Calculated properties

formula & symmetry & theory & result & experimental value \\
\hline
barium nickel oxide BaNiO₂ & No. 63 & DFT-HSE06 & computed VBM–CBM gap 2.68 eV & - \\
magnesium lanthanum oxide MgLa₃O & No. 221 & DFT-PBEsol & min. optical phonon freq. at Γ (imag. as negative) 75.82 cm-1; dimensionless electron–phonon coupling λel-ph 0.401; mean free path of electrons at 300 K 6.128 nm & - \\
Ta-Pt-Zn compound TaPt₂Zn & No. 123 & DFT-r2SCAN & mean Bader effective charge QB of Ta 1.29 e; mean Bader effective charge QB of Pt -0.93 e; mean Bader effective charge QB of Zn 0.57 e & - \\
D024 HfPd3 & P63/mmc & DFT-r2SCAN & E_f -0.88 eV per atom & formation enthalpy = -354 kJ/mol \\
thallium erbium bismuth selenide Tl₃ErBi₂Se₆ & No. 12 & r²SCAN+rVV10 & 6s-projected electron count per Tl site in the occupied bands 1.9; thallium 6s band centre (filled states only, valence band top at zero) -4.73 eV; 6p-projected electron count per Tl site in the occupied bands 1.0; 5d-projected electron count per Er site in the occupied bands 1.8; 6s-projected electron count per Bi site in the occupied bands 2.0; bismuth 6s band centre (filled states only, valence band top at zero) -10.44 eV & - \\
thallium uranium neptunium oxide Tl₂U₃NpO₁₂ & No. 166 & r²SCAN+U & 5f-projected electron count per U site in the occupied bands 2.4; uranium 5f band centre (filled states only, valence band top at zero) -2.66 eV; 6d-projected electron count per Np site in the occupied bands 1.3; neptunium 6d band centre (filled states only, valence band top at zero) -3.72 eV; 5f-projected electron count per Np site in the occupied bands 3.7; neptunium 5f band centre (filled states only, valence band top at zero) -0.74 eV & - \\
silver copper ruthenium oxide Ag₂CuRuO₄ & No. 10 & r²SCANh & E_f -0.71 eV per atom & - \\
Sc-Ir-Sn compound Sc₅Ir₆Sn & No. 71 & DFT-r2SCAN & plasma frequency ωp 3.29 eV; rms Fermi velocity ⟨v_F²⟩^(1/2) 4.74 ×10⁵ m/s; electrical resistivity times electron MFP 23.3 ×10⁻¹⁶ Ω m²; smallest intraband plasma frequency 1.40 eV; maximum Drude plasma frequency 3.94 eV; resistivity–mean free path product along the best axis 16.8 ×10⁻¹⁶ Ω m² & - \\